Simulation summary

Calculations on Au2 Cu5 Pd5 (C2/m) with r2SCAN yield an E_hull of 33 meV per atom, a cohesive energy Ec of 4.01 eV per atom, a DOS at EF of 0.38 per eV per atom, an unrenormalized Sommerfeld coefficient γ0 of 10.7 mJ/(mol K²), a volumetric mass density of 12.28 g cm⁻³ and a ΔHf (incl. SOC) of -0.109 eV per atom.

Calculations on HfZr3Pd2 (P4mm) with r2SCAN, harmonic yield an upper edge divided by lower edge of the lowest-frequency gap in the r2SCAN phonon spectrum (set to 1 without a gap) of 1, an E_ZPE (r2SCAN) of 23.7 meV per atom and a r²SCAN-calculated S_vib at 298 K of 237.0 J/(mol K).

With r2SCAN, harmonic, we obtain for Ga2 O6 Sr3 (I4/mmm) an upper edge divided by lower edge of the lowest-frequency gap in the r2SCAN phonon spectrum (set to 1 without a gap) of 1, an E_ZPE (r2SCAN) of 54.0 meV per atom and a r²SCAN-calculated S_vib at 298 K of 254 J/(mol K).

Calculations on Al3 Ir1 Sc2 (R3̄m) with r2SCAN yield an E_hull of 56 meV per atom, a cohesive energy Ec of 5.14 eV per atom, a DOS at EF of 0.62 per eV per atom, an unrenormalized Sommerfeld coefficient γ0 of 8.70 mJ/(mol K²), a volumetric mass density of 5.90 g cm⁻³ and a ΔHf (incl. SOC) of -0.810 eV per atom.

Calculations on Bi1 P3 S2 Y6 (C2/m) with r2SCAN yield an E_hull of 61 meV per atom, a cohesive energy Ec of 5.47 eV per atom, a DOS at EF of 0.29 per eV per atom, an unrenormalized Sommerfeld coefficient γ0 of 8.2 mJ/(mol K²), a volumetric mass density of 5.24 g cm⁻³ and a ΔHf (incl. SOC) of -1.879 eV per atom.

With r2SCAN, we obtain for Ba2PdAu6Si (R-3m) an E_hull of 70 meV per atom, a cohesive energy Ec of 3.91 eV per atom, a DOS at EF of 0.38 per eV per atom, an unrenormalized Sommerfeld coefficient γ0 of 9.0 mJ/(mol K²), a volumetric mass density of 10.96 g cm⁻³ and a ΔHf (incl. SOC) of -0.575 eV per atom.

With PBEsol+DMFT, we obtain for Mg2 Nb1 O3 (P3̄m1) (at the lattice parameters of Mg₂VO₃) an electronic heat capacity coefficient of 2.682 mJ/(mol K²).

Calculations on As1 Cs2 F5 O1 (I4mm) with r2SCAN yield a vibrational entropy at 50 K of 54.9 J/(mol K), a vibrational entropy at 100 K of 117.9 J/(mol K), a vibrational entropy at 200 K of 210.6 J/(mol K), a vibrational entropy at 298 K of 279.9 J/(mol K), a vibrational entropy at 600 K of 421.2 J/(mol K) and a vibrational entropy at 1000 K of 531.9 J/(mol K).

With PBEsol, we obtain for Mg1 Pt1 Rh1 Sc1 (F4̄3m) a minimum optical phonon frequency ω_min at the Γ point (imaginary modes negative) of 134.8 1/cm, a mean linear expansion coefficient α at 300 K of 10.88 ppm/°C, a Grüneisen parameter at 300 K of 1.932, a constant-pressure heat capacity at 300 K of 95.20 J/(mol K) and an entropy at 298.15 K of 127.60 J/(mol K).

Calculations on hexagonal iron germanide (FeGe) (P6/mmm) (uniaxial ε_[0001] = +3%, ε⊥ = 0) with PBEsol+DMFT yield an electronic heat capacity coefficient of 54.20 mJ/(mol K²). Experimentally, FeGe (P213) has a Sommerfeld coefficient of 10.6 mJ/(mol K²) (at low temperatures, from the heat capacity, on single crystals).

Calculations on Ba3 O7 Ta2 (Cmmm) with r2SCAN+rVV10 yield an E_hull of 78 meV per atom, a cohesive energy Ec of 6.72 eV per atom, a DOS at EF of 0.38 per eV per atom, an unrenormalized Sommerfeld coefficient γ0 of 10.9 mJ/(mol K²), a volumetric mass density of 6.70 g cm⁻³ and a ΔHf (incl. SOC) of -3.107 eV per atom.

With r2SCAN+rVV10, we obtain for Ba1 O1 Sn1 Sr2 (P4/mmm) an E_hull of 28 meV per atom, a cohesive energy Ec of 4.18 eV per atom, a DOS at EF of 0.014 per eV per atom, an unrenormalized Sommerfeld coefficient γ0 of 0.15 mJ/(mol K²), a volumetric mass density of 5.17 g cm⁻³ and a ΔHf (incl. SOC) of -1.693 eV per atom.

Calculations on Sn3PbTe4 (Pm-3m) with PBEsol yield a mean linear expansion coefficient α at 300 K of 19.53 ppm/°C, a Grüneisen parameter at 300 K of 2.197, a constant-pressure heat capacity at 300 K of 204.64 J/(mol K) and an entropy at 298.15 K of 412.08 J/(mol K).

Calculations on Ni3 O4 Pd1 (Fmmm) with PBEsol yield a mean linear expansion coefficient α at 300 K of 5.442 ppm/°C, a Grüneisen parameter at 300 K of 1.042, a constant-pressure heat capacity at 300 K of 150.64 J/(mol K) and an entropy at 298.15 K of 141.20 J/(mol K).

With PET-OMAD-S (machine-learned potential), we obtain for Li4Ba3SrP4 (C2/m) a mean linear expansion coefficient α at 300 K of 17.50 ppm/°C, a Grüneisen parameter at 300 K of 1.307, a constant-pressure heat capacity at 300 K of 279.0 J/(mol K) and an entropy at 298.15 K of 393.1 J/(mol K).

With r2SCAN, we obtain for NiPtGe (P4/nmm) an E_hull of 0.0 meV per atom, a cohesive energy Ec of 5.11 eV per atom, a DOS at EF of 0.13 per eV per atom, an unrenormalized Sommerfeld coefficient γ0 of 0.93 mJ/(mol K²), a volumetric mass density of 13.31 g cm⁻³ and a ΔHf (incl. SOC) of -0.345 eV per atom.

With PBEsol+DMFT, we obtain for Au2 Ni1 Pd1 Sn8 (I4/mmm) an electronic heat capacity coefficient of 12.49 mJ/(mol K²).

With r2SCAN, we obtain for Mn1 Rh1 S4 Ti1 (Cm) an E_hull of 58 meV per atom, a cohesive energy Ec of 4.68 eV per atom, a DOS at EF of 0.27 per eV per atom, an unrenormalized Sommerfeld coefficient γ0 of 4.41 mJ/(mol K²) and a volumetric mass density of 4.60 g cm⁻³.

With r2SCAN+rVV10, we obtain for Bi4 Mg5 Sr1 (P3̄m1) a vibrational entropy at 50 K of 75 J/(mol K), a vibrational entropy at 100 K of 175 J/(mol K), a vibrational entropy at 200 K of 319 J/(mol K), a vibrational entropy at 298 K of 412 J/(mol K), a vibrational entropy at 600 K of 582 J/(mol K) and a vibrational entropy at 1000 K of 709 J/(mol K).

Calculations on a-Zr₅₀N₃₅Ta₁₀Si₅ with r2SCAN (remark: a learned potential made the glass) yield an electronic density of states at the Fermi energy of 0.43 per eV per atom and an unrenormalised electronic heat capacity coefficient of 1.2 ×10⁻⁴ k_B/K per atom.

Calculations on Rh4 Si1 Sn3 (Pm) with r2SCAN yield an E_hull of 77 meV per atom, a cohesive energy Ec of 5.04 eV per atom, a DOS at EF of 0.38 per eV per atom, an unrenormalized Sommerfeld coefficient γ0 of 7.20 mJ/(mol K²), a volumetric mass density of 9.37 g cm⁻³ and a ΔHf (incl. SOC) of -0.513 eV per atom.

Calculations on Cu2 Pd3 Pt4 (C2/m) with r2SCAN yield an E_hull of 24 meV per atom, a cohesive energy Ec of 4.84 eV per atom, a DOS at EF of 1.24 per eV per atom, an unrenormalized Sommerfeld coefficient γ0 of 26.37 mJ/(mol K²), a volumetric mass density of 15.71 g cm⁻³ and a ΔHf (incl. SOC) of -0.084 eV per atom.

Calculations on As1 Ba2 Pd6 Sb1 (R3̄m) with r2SCAN yield an E_hull of 48 meV per atom, a cohesive energy Ec of 4.12 eV per atom, a DOS at EF of 0.52 per eV per atom, an unrenormalized Sommerfeld coefficient γ0 of 12.3 mJ/(mol K²), a volumetric mass density of 8.02 g cm⁻³ and a ΔHf (incl. SOC) of -0.701 eV per atom.

With r2SCAN, we obtain for Ni3 Rh1 Ti4 (R3̄m) an E_hull of 64 meV per atom, a cohesive energy Ec of 5.22 eV per atom, a DOS at EF of 1.07 per eV per atom, an unrenormalized Sommerfeld coefficient γ0 of 20.24 mJ/(mol K²) and a volumetric mass density of 7.11 g cm⁻³.